Simulation summary

| formula | symmetry | system | method | result | measured |
|---|---|---|---|---|---|
| N1 Na5 O4 W1(110) surface | Cmc21 | top layer NaO, then NaO and NaWO, from the bulk band edges | r2SCAN meta-GGA | surface electron affinity 0.94 eV | - |
| O6 Sc1 Y3(110) surface | Ia-3 | top layer YO3, then 2 Y, from the bulk band edges | HSE06 hybrid DFT | surface electron affinity 0.13 eV | - |
| Ba1 Fe2 O14 P4(001) surface | P-1 | top layer O, then PO, from the bulk band edges | HSE06 hybrid DFT | surface electron affinity 6.74 eV | - |
| 1:2 ordered perovskite barium zinc tantalate(10-11) surface | - | top layer half a layer of ZnO2, then BaO, from the bulk band edges | HSE06 hybrid DFT | surface electron affinity 1.39 eV | - |
| Ag1 Al1 Te4 Zn2(101) surface | I-42m | top layer half a layer of Ag, then Te, from the bulk band edges | HSE06 hybrid DFT | surface electron affinity 3.49 eV | - |
| cuprous oxide(101) surface | I41/amd | top layer Cu, then Cu and O, from the bulk band edges | HSE06 hybrid DFT | surface electron affinity 4.32 eV | Cu2O (cuprite, Pn-3m): surface electron affinity = 3.2 eV |
| GeAs2Te4 | R-3m | (10-110) surface, ending in Te over As, from the bulk band edges | HSE06 hybrid DFT | surface electron affinity 4.16 eV | - |
| Zr(AsO4)F | C2/m | (001) surface, ending in O over As, from the bulk band edges | HSE06 hybrid DFT | surface electron affinity 4.86 eV | - |
| marcasite-type ruthenium ditelluride(110) surface | - | top layer Te, then Te and 2 Ru, from the bulk band edges | r2SCAN meta-GGA | surface electron affinity 4.43 eV | - |
| Cs3SbS4·H2O | P21/c | (100) surface, ending in S over Cs, from the bulk band edges | r2SCAN+rVV10 | surface electron affinity 2.66 eV | - |
| F10 Nb1 Sb1(010) surface | P-1 | top layer F, then F and F, from the bulk band edges | r2SCAN+rVV10 | surface electron affinity 5.45 eV | - |
| Mg2 P2 Sr1(11-20) surface | P-3m1 | film thickness 12.8 Å | DFT-LDA | surface electron affinity 2.99 eV | - |
| Ba2MnTaO6 | I4/mmm | (001) surface, ending in O over 2 Ba, from the bulk band edges | HSE06 hybrid DFT | surface electron affinity 1.38 eV | - |
| As1 Se1 Y1(010) surface | Pnma | film thickness 3.9 Å | HSE06 hybrid DFT | surface electron affinity 4.73 eV | - |
| Ca2 O8 Sn3(001) surface | C2/m | top layer O, then O and 2 Sn, from the bulk band edges | r2SCAN meta-GGA | surface electron affinity 4.19 eV | - |
| Ba3ZrSn2O9 | P-3m1 | (01-12) surface, ending in half a plane of O over BaSnO, 2 O and BaZrO, from the bulk band edges | r2SCAN meta-GGA | surface electron affinity 2.45 eV | - |
| Ga4NP3 | P3m1 | (11-20) surface, 3.7 Å film | HSE06 hybrid DFT | surface electron affinity 3.08 eV | - |
| Ca1 O5 Sr4(310) surface | I4/m | top layer Ca1 O5 Sr4, then Ca1 O5 Sr4, from the bulk band edges | HSE06 hybrid DFT | surface electron affinity -0.25 eV | - |
| barium disilicate(001) surface | C2/c | top layer half a layer of Ba, then O, from the bulk band edges | r2SCAN meta-GGA | surface electron affinity -0.26 eV | - |
| As2 Ca1 O6(10-11) surface | P-31m | top layer O, then O and As, from the bulk band edges | HSE06 hybrid DFT | surface electron affinity 3.40 eV | - |
| scandium(III) sulfide(10-10) surface | R-3c | film thickness 5.5 Å | HISS | surface electron affinity 4.52 eV | - |
| Cd2TeSe | P3m1 | (10-10) surface, ending in CdSe over CdTe, from the bulk band edges | HSE06 hybrid DFT | surface electron affinity 4.68 eV | - |
| Ga1 Li1 O4 Si1(110) surface | Pna21 | top layer Li, then O and LiO, from the bulk band edges | HSE06 hybrid DFT | surface electron affinity 2.46 eV | - |
| NaAu(CN3S2)2·3H2O(010) surface | P-1 | top layer H, then H and O, from the bulk band edges | HSE06 hybrid DFT | surface electron affinity 3.05 eV | - |
| Pd2 Se3 | - | two-dimensional crystal | DFT-LDA | electron affinity 4.68 eV | - |
| Na1 Nb1 O6 Sr3(11-20) surface | R-3c | top layer 2 Sr, then 2 O, from the bulk band edges | r2SCAN meta-GGA | surface electron affinity -0.04 eV | - |
| silver chromium thiophosphate(100) surface | P2/c | top layer S, then 2 S, from the bulk band edges | r2SCAN+rVV10 | surface electron affinity 4.66 eV | - |
| PdRuF6 | R-3 | (10-10) surface, 5.8 Å film | DFT (PBEsol) | surface electron affinity 6.93 eV | - |
| Al3 O6 Y1(001) surface | C2/c | film thickness 10.2 Å | DFT-LDA | surface electron affinity 2.83 eV | - |
| C8H4ClN2OTl(001) surface | P21/c | top layer half a layer of H, then Cl, from the bulk band edges | r2SCAN+rVV10 | surface electron affinity 3.25 eV | - |
| F8 Ge3(010) surface | P21/c | top layer 2 F, then GeF, from the bulk band edges | r2SCAN+rVV10 | surface electron affinity 3.45 eV | - |
| Ni2 O8 Te3(110) surface | C2/c | top layer O, then Ni, from the bulk band edges | r2SCAN+U | surface electron affinity 2.82 eV | - |